Measured properties

[measured] Be (P63/mmc, polycrystal, 293 K): resistivity = 3.6 μΩ cm